Simulation summary

Pd5PtCu2 (space group Pbam) was studied in DFT-r2SCAN, where its σ_abs/V for a small spherical nanoparticle in water at λ = 400–700 nm equals 15 μm²/μm³ and its σ_abs/V for a small spherical nanoparticle in water at λ = 700–1350 nm equals 3.2 μm²/μm³.

Within DFT-r2SCAN, La2Pt8B (space group #38) is found to have an imaginary part of the interband dielectric function at 3 eV of 15 and an imaginary part of the interband dielectric function at 5 eV of 7.6.

TiPdGe (space group P-62m) was studied in r2SCAN+DMFT at 600 K with a fixed double counting, paramagnetic, where its DMFT spectral gap in the paramagnetic state equals 0.0 eV, its effective mass enhancement from dynamical mean-field theory equals 1.20, its coefficient of the T-linear electronic heat capacity per formula unit in DMFT equals 1.8 mJ/(mol K²), its largest instantaneous local magnetic moment along one axis from DMFT equals 1.59 μB and its largest screened local moment along one axis from paramagnetic DMFT equals 0.10 μB.

Within r2SCAN+rVV10, Ge9Se16F4 (space group #82) is found to have a K0 of 16 GPa.

Within r2SCAN+rVV10, ZnGaPO (space group #4) is found to have an enthalpy of formation of -1.05 eV atom⁻¹.

Ir2InPb (space group #123) (using the Ir2InGa cell parameters) was studied in WC, where its average DOS within approximately ±0.2 eV of the Fermi level equals 0.331 states/eV per atom.

Within r2SCAN+U, AlMoF6 (space group #225) (remark: has imaginary modes) is found to have a most imaginary phonon frequency of -67 cm-1, a maximum phonon frequency of 750 cm-1 and a highest longitudinal-optic mode frequency at the Brillouin zone centre of 744 cm-1.

ScNi2 (space group Fd-3m) was studied in phonons alone in r2SCAN, at 300 K, where its mean free path of conduction electrons at 300 K with the r2SCAN meta-GGA equals 5.8 nm.

Ba5Rh3 (space group #193) was studied in DFT-r2SCAN, where its average interband contribution to Im(ε) in the 800–2500 nm range equals 23.

MgIr (space group #221) was studied in DFT-r2SCAN, where its Drude plasma energy ħΩ_p equals 8.56 eV, its root-mean-square Fermi velocity equals 7.39 ×10⁵ m/s and its ρλ equals 6.13 ×10⁻¹⁶ Ω m².

Mg2SnHg2S5 (space group #160) was studied in MACE-MPA-0 (machine-learned potential), where its volume equals 20.8 Å³/atom.

Within DFT-r2SCAN, Mg3PtAl3Sn2 (space group #189) is found to have a volume of 19.9 Å³/atom.

Within DFT-PBEsol, Ni4AuIn (space group #12) is found to have an average DOS within approximately ±0.2 eV of the Fermi level of 1.237 states/eV per atom.

Within DFT-r2SCAN, LiZnPS4 (space group #82) is found to have a volume of 21.3 Å³/atom. In the lab, LiZnPS4 (I-4) shows a volume of 20.96 Å³/atom (diffraction).

Ti16Sn7O46(CO2) (space group #12) was studied in r2SCANh, where its calculated electronic band gap equals 3.59 eV.

Mg3Rh2Sn2 (space group #166) was studied in DFT-r2SCAN, where its optical dielectric constant (real part, 633 nm) equals 3.1 and its Im(ε) at 633 nm equals 17.

In_Pd (next to 7 Al, 1 Hf and 6 Pd) in HfPd3Al2 (space group #164) (1/18 substitution) was studied in r2SCAN-L, where its average DOS within approximately ±0.4 eV of the Fermi level equals 0.464 states/eV per atom.

Within DFT-r2SCAN, the (001) surface of wolframite-type ScTaO4 (space group P2/c) (ending in O over O and ScTa, from the bulk band edges) is found to have an E_vac − E_VBM of 7.47 eV.

P63/mmc BaAgP(0001) on R-3m NaLuS2(0001) was studied in r2SCAN+rVV10 with HSE06 band edges, where its VBO (BaAgP − NaLuS2) equals 2.64 eV and its CBO (BaAgP − NaLuS2) equals 0.13 eV.

Li on Mg's site in Mg6TiO8 (space group Fm-3m) was studied in DD-RSH-CAM (remark: further charges may be stable), where its (0/−1) CTL above the VBM equals 1.91 eV and its (0/−1) CTL below the CBM equals 5.85 eV.

Within r2SCAN+rVV10, K2TlScCl6 (space group #146) is found to have a mn* parallel to the (001) plane of 3.7 mₑ and an effective electron mass in the c direction of 3.4 mₑ.

Within DFT-r2SCAN, SrPd2Ga5 (space group Immm) is found to have a Tc (μ* = 0.10) of 1.5 K and a Tc (μ* = 0.16) of 0.53 K.

Within DFT-r2SCAN, kesterite-type Ag2ZnGeSe4 is found to have a number of 4p electrons per germanium atom in filled states of 2.2, a number of 4p electrons per selenium atom in filled states of 4.8 and a band center ε_4p − E_VBM of occupied Se states of -2.92 eV.

Within DFT-HSE06, a configurationally random alloy of ZnMgO (Zn content 93.3%) (space group #186) is found to have a calculated band gap with SOC of 2.66 eV and a calculated band-gap bowing of 0.42 eV.